Simulation summary

## Ga2 Sn1 Ta5 in I4/mcm
DFT-r2SCAN results
calculated energy gap: 0.00 eV
measured: band gap = 0 eV (a metal, no gap)